With r2SCANh, we obtain for Na2LiScO2(N3)2 (space group C2/m) an energy of formation of -1.10 eV per atom. With r2SCAN+U, we obtain for NaNiZr2F11 (space group C2/m) a volume of 14.1 Å³ per atom. In the lab, NaNiZr2F11 (C2/m) shows a volume of 13.85 Å³/atom (293 K, diffraction). Calculations on Ni3O (space group P6322) with PBEsol yield a volume of 9.9 Å³ per atom. Calculations on Ti₂TaTe₆ (space group P3̄1m) with r2SCAN+rVV10 yield a volume of 27.4 Å³ per atom. Calculations on Li₄Zn₇Sn₃P₁₀ (space group C2) with r2SCAN+rVV10 yield an energy of formation of -0.43 eV per atom. Calculations on gamma-TiAl (space group P4/mmm) (at 2 GPa) with PET-OMat-S (machine-learned potential) yield a lowest optical phonon at the zone centre (negative if imaginary) of 267.7 cm⁻¹. Calculations on VFe₂P (space group I4/mmm) with r²SCAN yield a largest atomic moment of 1.47 μB, a magnetisation of 0.00 T, a size of the spin polarisation at Fermi level of 0.0 % and a lead of parallel spins over the best other order of -13 meV per magnetic atom. With VASP (PBEsol with hybrid band edges), we obtain for MoTe2 with 20% MoSe2, doped with 10^18.85 cm⁻³ Ti, grown at 710 °C with anion share 0.8 a supersaturation of -0.0382 eV. Calculations on GdMg₄Pd₃Ag₂ (space group P2/m) with r²SCAN yield a net moment of 0.00 μB per atom. Calculations on HfTi₂B₆ (space group R3̄m) with PBE yield a shear modulus (Hill average) of 247.1 GPa, a Young's modulus (Hill average) of 557.2 GPa, a highest zone-centre vibration of the computed cell of 867.6 cm⁻¹, a Poisson's ratio (Hill average) of 0.128, a longitudinal speed of sound in a polycrystal of 9.165 km/s and a transverse speed of sound in a polycrystal of 5.988 km/s. With r²SCAN, we obtain for LiPd₂F₅ (space group C2/c) a theoretical least direct gap of 0.16 eV. With HSE06@PBE, we obtain for B1 MgS (+2% (001) biaxial strain) a theoretical band gap of 3.69 eV. Calculations on a nanosheet of 6R-PbI₂ (space group R3̄m) (2 ML) with PET-OMAD-S+D3(BJ) (machine-learned potential) yield a cleavage energy of 0.35 J/m². Calculations on YAlI (space group P3̄m1) with PBEsol with the coupling to phonons yield a Sommerfeld coefficient γ of 3.17 mJ/(mol K²). With r2SCAN+rVV10, we obtain for Mn2Sb6Se11 (space group P-3m1) a largest atomic moment of 4.08 μB, a magnetisation of 0.00 T and a lead of parallel spins over the best other order of -326 meV per magnetic atom. Calculations on Si: the Si(001) surface with 1 Br, 1 Cl and 2 H added, structure cc0c62 with our DFT code (PBEsol) yield an energy from the start of -2.10 eV.